Calculated properties

DFT (r2SCAN) run on CeIr3B2 (space group P6/mmm) finished: bare Drude plasma energy = 3.10 eV, minimum Drude plasma frequency over polarization directions = 2.54 eV, solar absorptivity of the opaque material = 45 %, visible light transmission (VLT) through a 10 nm film = 19 %, hyperbolic bandwidth = 0.00 eV, mean interband ε″ (800–2500 nm) = 29
DFT (r2SCAN) run on hexagonal Ba-Au-Sn compound Ba₂Au₆Sn₃ (space group P-62m, #189) finished: Ba-5d N(EF) per eV per Ba atom = 0.41, Au-5d N(EF) per eV per Au atom = 0.083, Sn-5s N(EF) per eV per Sn atom = 0.052, Sn-5p N(EF) per eV per Sn atom = 0.66
LAK run on monoclinic Mg-Pd-Au-Al compound Mg₂PdAuAl (space group C2/c, #15) (remark: doubtful: it includes the strain energy of another functional's geometry) finished: enthalpy of formation = -0.48 eV per atom
r2SCAN+rVV10 run on Pd2SnBi2 (space group Pnnm) finished: magnetic moment per atom = 0.00 Bohr magnetons per atom
DFT (r2SCAN) run on tetragonal Ti-Cr compound Ti₄Cr (space group I4/m, #87), -1.5% biaxial strain in the (001) plane (remark: without LO-TO splitting) finished: top zone-centre optical mode = 281 1/cm
rigid-ion Morse (force field) run on tetragonal strontium calcium oxide Sr₄CaO₅(110) (space group I4/m, #87), 11.3 Å film finished: surface formation energy = 0.92 J/m²
DFT (r2SCAN) run on BaSrCo4P8 (space group P4/mmm), +3% biaxial strain in the (001) plane finished: D(E) averaged from about 0.4 eV below to about 0.4 eV above EF = 0.518 states/eV per atom, mean in-plane normal stress in the tension-positive convention = 6.005 GPa
DFT (r2SCAN) run on rhombohedral Ba-La-Rh compound Ba₂LaRh₉ (space group R-3m, #166) finished: ε2^inter(3 eV) = 14, ε2^inter(5 eV) = 7.1
r2SCAN+rVV10 run on Ba2SrThSe7 (space group Imm2) finished: energy above hull (E_hull) = 21 meV/atom, energy of cohesion = 4.77 eV per atom, density = 5.67 g/cc, energy of formation including the spin-orbit interaction = -1.891 eV per atom
DFT (r2SCAN) run on monoclinic Pd₂O₃ (palladium(III) oxide) (space group C2/m, #12) finished: Pd-4d N(EF) per eV per Pd atom = 0.22, O-2p N(EF) per eV per O atom = 0.075
r2SCAN+rVV10 run on Pm-3m BaNbO₃(100)/Pm-3m ruthenium aluminide (110) interface finished: interfacial work of separation = 2.34 J/m², shortest interatomic distance across the interface = 2.17 Å, contact potential difference V_CPD = -2.38 eV
r2SCAN+U and HSE06 run on tetragonal nickel tantalum oxide NiTaO₄ (space group I4₁md, #109) (remark: signs depend on the cell's orientation) finished: piezoelectric charge constant (d15) = 3.1 pC/N, piezoelectric charge constant (d31) = 0.4 pC/N, piezoelectric charge constant (d33) = 4.0 pC/N
DFT (r2SCAN) run on tetragonal La-Cu-Ag-Al compound La₂Cu₄AgAl₃ (space group P-4m2, #115) finished: mean Bader charge on lanthanum atoms = 1.51 e, mean Bader charge on copper atoms = -1.29 e, mean Bader charge on silver atoms = -0.53 e, mean Bader charge on aluminum atoms = 0.89 e
DFT (PBEsol) run on hexagonal Sc₄B₂SbTe (space group P-6m2, #187), on the lattice of Sc4C2SbTe finished: D(E) averaged from about 0.2 eV below to about 0.2 eV above EF = 0.742 states/eV per atom
DFT (r2SCAN) run on monoclinic Ba-Sr-Au compound Ba₃Sr₄Au₂ (space group C2/m, #12) finished: ρ × λ (worst axis) = 57.4 ×10⁻¹⁶ Ω m², spin polarization of the current = -17 %
DFT (r2SCAN) run on monoclinic CaSb₁₀O₁₀S₆(001) (space group C2/c, #15), O-terminated, with S beneath finished: change in distance of the outermost O atoms from the slab midplane on relaxation = 0.03 Å
DFT (r2SCAN) run on tetragonal iron rhodium boride Fe₂RhB₂ (space group P4/mbm, #127) finished: enthalpy of formation = -0.17 eV per atom
DFT (r2SCAN) run on tetragonal Pt-Sn compound Pt₄Sn (space group I4/m, #87) finished: Pt-5d N(EF) per eV per Pt atom = 0.63, Sn-5s N(EF) per eV per Sn atom = 0.060, Sn-5p N(EF) per eV per Sn atom = 0.27
hybrid DFT (HSE06) run on orthorhombic Bi₂WO₆ (bismuth tungstate) (space group Aea2, #41), W 4f7/2 core level finished: core-electron binding energy (CEBE) measured from the VB top = 32.77 eV
DFT (r2SCAN) run on trigonal Ag₂HfP₂O₈ (space group P-3, #147) finished: energy above hull (E_hull) = 51 meV/atom, energy of cohesion = 5.45 eV per atom, density = 5.27 g/cc, energy of formation including the spin-orbit interaction = -2.251 eV per atom
DFT (r2SCAN) run on monoclinic lithium lanthanum vanadium oxide LiLa₂VO₆ (space group P2₁/c, #14) finished: enthalpy of formation = -3.20 eV per atom
PBEsol+D3(BJ) run on SrH₂S₂, sheet, two layers, parallel, H over Sr finished: electron affinity (EA) = 1.42 eV
r2SCAN+rVV10 run on C3H4LiN7O (space group P-1), at 300 K finished: κph ∥ b = 2.0 W/(m K), lattice thermal conductivity along the c axis = 4.1 W/(m K)
DFT (PBEsol) run on orthorhombic AgGeNO (space group Pmmn, #59) finished: wavenumber of the lowest-lying optical phonon at the Brillouin zone centre (negative if imaginary) = 45.32 1/cm
DFT (r2SCAN) run on Ba4InO (space group I41/a) finished: average volume per atom = 44.5 A^3/atom
HSE06 + spin-orbit coupling run on rhombohedral RbBe₂(BO₃)F₂ (RBBF) (space group R32, #155), holes finished: Seebeck coefficient at 600 K and a carrier concentration of 1e+18 cm⁻³ = 780 μV K⁻¹, Seebeck coefficient at 600 K and a carrier concentration of 1e+19 cm⁻³ = 582 μV K⁻¹, Seebeck coefficient at 600 K and a carrier concentration of 1e+20 cm⁻³ = 383 μV K⁻¹, Seebeck coefficient at 600 K and a carrier concentration of 1e+21 cm⁻³ = 187 μV K⁻¹
DFT (r2SCAN) run on tetragonal Ni-Au-Ga compound Ni₄AuGa₃ (space group P4/mmm, #123) finished: D(EF) with spin-orbit interaction = 0.54 per eV per atom
DFT (r2SCAN) run on amorphous Ti–O (33.3 at.% Ti and 66.7 at.% O), Ti vacancy, mean over sites (remark: the same calculation in HSE06 failed its lab check; a learned potential made the glass) finished: transition level ε(2-/3-) measured from the VBM = 1.77 eV, transition level ε(3-/4-) measured from the VBM = 0.76 eV, transition level ε(2-/4-) measured from the VBM = 1.26 eV
DFT (r2SCAN) run on SrCaZnF6 (space group P-31c) finished: main component Vzz of the EFG tensor at F = 4.81 ×10²¹ V/m², η of the EFG at F = 0.49
PBEsol+D3 run on SiF4 (space group Fdd2) finished: average volume per atom = 13.3 A^3/atom [observed: SiF4 (I-43m): volume 15.83 Å³/atom (diffraction)]
DFT (r2SCAN) run on monoclinic mercury plutonium fluoride Hg₂PuF₈ (space group C2, #5) finished: enthalpy of formation = -2.62 eV per atom
r2SCAN+rVV10 run on monoclinic Ti(H₂PO₄)(PO₄) (titanium hydrogen phosphate) (space group P2₁/c, #14) finished: me* = 8.40 m_e